Computed values

monoclinic Sr2InTaO6 (C2/m)
functional: DFT (PBEsol)
volume per atom: 13 A^3/atom
experimental value: volume = 13.61 Å³/atom (diffraction)

Hg2Zn2OF6 (Fd-3m)
functional: r2SCAN meta-GGA
asymmetry parameter of the electric field gradient at F: 0.83

orthorhombic Y2IrCuGa4 (Amm2)
functional: r2SCAN meta-GGA
calculated band gap with SOC: 0.00 eV

tetragonal SrSc2S4 (I422)
functional: PET-MAD-S 1.6+D3(BJ) (machine-learned potential)
lowest zone-center optical phonon frequency (negative if imaginary): 52.48 1/cm

BaMnO3 (P63cm)
functional: r2SCAN+U shifted to the HSE06 gap
static refractive index n(0): 2.16
clamped-ion dielectric permittivity ε(∞): 4.66
RI at 589 nm: 2.24
long-wavelength birefringence: 0.235
Δn(589 nm): 0.279
reciprocal dispersive power: 20

YScO3 (Pnma), +0.5% uniaxial strain along [100]
functional: DD-PBE0
calculated min. direct gap: 6.602 eV
median photon energy of the optical transitions: 10.58 eV

LiSrAs (P-6m2), on the lattice of LiBaAs
functional: PBE0@PBE
calculated min. direct gap: 2.010 eV

monoclinic Ag3InCl7 (Cm)
functional: r2SCAN+rVV10
D(E_F): 0.38 per eV per atom

ZrSe2 (P21/m)
functional: r2SCAN shifted to the HSE06 gap
calculated absorption onset relative to the band gap: 0.36 eV
E_onset (direct absorption, α = 10/μm): 1.80 eV
direct absorption coefficient at 589 nm: 20 per μm
ideal solar cell efficiency η (thickness L = 0.5 μm, direct absorption): 21.8 %

CaNiCuSi (R3m)
functional: r2SCAN meta-GGA
magnitude of C_Q(Ni): 16.0 MHz
maximum nickel nuclear quadrupole resonance (NQR) frequency: 8.02 MHz
electric field gradient (EFG) V_zz at copper nuclei: 7.75 ×10²¹ V/m²
asymmetry parameter of the electric field gradient at Cu: 0.00
magnitude of C_Q(Cu): 41.2 MHz
maximum copper nuclear quadrupole resonance (NQR) frequency: 20.6 MHz

Ca3Al4Si2 (C2/m)
functional: r2SCAN meta-GGA
average QTAIM atomic volume of Ca: 15.1 Å^3
average QTAIM atomic volume of Al: 17.6 Å^3
average QTAIM atomic volume of Si: 39.4 Å^3

cubic Mg6TiO8 (Fm-3m)
functional: DFT-LDA
hole conductivity effective mass (directional harmonic mean): 1.895 m0

glassy Si0.69Zr0.24B0.07O1.97
functional: r2SCAN+rVV10
remark: a learned potential made the glass; the cells have voids
300 K min. thermal conductivity (Cahill-Pohl): 0.92 W m⁻¹ K⁻¹
Cahill–Pohl κ_min in the high-temperature limit: 1.0 W m⁻¹ K⁻¹
longitudinal sound speed c_L: 5.01 km/s
transverse sound velocity v_t: 3.01 km/s

RbAuCl2 (P63/mmc)
functional: r2SCAN+rVV10
density of states effective mass for electrons: 0.79 m0
N_c at 300 K: 1.7e+19 cm⁻³
energy separation to the next conduction band: 0.64 eV
hole effective mass m_h*: 3.3 m0
m_dh*: 9.2 m0
valence-band effective DOS at 300 K: 7e+20 cm⁻³

tetragonal CoPdSb (P4/nmm)
functional: r2SCAN meta-GGA
n(Co 3d) per atom summed over filled states: 8.1
normalized first moment of the occupied Co 3d projected density of states about E_F: -1.47 eV
n(Pd 4d) per atom summed over filled states: 9.4
normalized first moment of the occupied Pd 4d projected density of states about E_F: -3.17 eV
n(Sb 5s) per atom summed over filled states: 1.6
normalized first moment of the occupied Sb 5s projected density of states about E_F: -10.40 eV

tetragonal BaNd2Mn2O7 (I4/mmm), double counting: following, bands: pbesol, kelvin: 600
functional: PBEsol+DMFT at 600 K
remark: 4f levels left out
relative DMFT spectral weight of the magnetic ions at the poorer gap edge (taken as 0 for no gap or a gap set by a wide band): 0.00 %

NiBSe3 (C2/m)
functional: r2SCAN+rVV10
∂E_g/∂p: -22.4 meV/GPa
calculated bandgap volume deformation potential α_V: 0.74 eV
calculated derivative of the smallest direct gap with respect to ln V: 1.74 eV
bulk modulus B: 33.1 GPa

monoclinic Ba4RhAu (P2_1/c)
functional: r2SCAN meta-GGA
n(Ba 5p) per atom summed over filled states: 6.0
normalized first moment of the occupied Ba 5p projected density of states about E_F: -14.13 eV
n(Rh 4d) per atom summed over filled states: 9.1
normalized first moment of the occupied Rh 4d projected density of states about E_F: -1.68 eV
n(Au 5d) per atom summed over filled states: 9.8
normalized first moment of the occupied Au 5d projected density of states about E_F: -4.76 eV

monoclinic Cs2CrPu2Se6 (C2/m)
functional: r2SCAN+rVV10
net magnetization: 1.1 μB/atom

orthorhombic ordered PbS0.6Se0.4 (Immm)
functional: PBE0
calculated min. direct gap: 1.046 eV

hexagonal NaScSnN2 (P6_3mc)
functional: r2SCAN+rVV10
net magnetization: 0.0 μB/atom

Fm-3m Ag(111) on P2/c InNbO4(010)
functional: r2SCAN+rVV10
shortest interfacial contact distance: 2.31 angstrom
interface dipole: -0.354 eV

zinc-blende GaP (F-43m), Si on Ga's site, in the growth that favours it most
functional: r2SCAN with HSE06 band edges
formation energy (charge +1, Fermi level at VBM): -0.83 eV
formation energy (charge 0, Fermi level at VBM): 1.19 eV
formation energy (charge -1, Fermi level at VBM): 3.68 eV

monoclinic InGaAl8As4P6 (Pm)
functional: r2SCAN meta-GGA
calculated density: 3.363 g cm⁻³
average nearest-neighbor distance ⟨d_NN⟩: 2.394 angstrom
lattice parameter a: 6.850 angstrom
unit-cell edge length b: 3.959 angstrom
c: 16.29 angstrom
lattice parameter β (conventional cell): 98.04 deg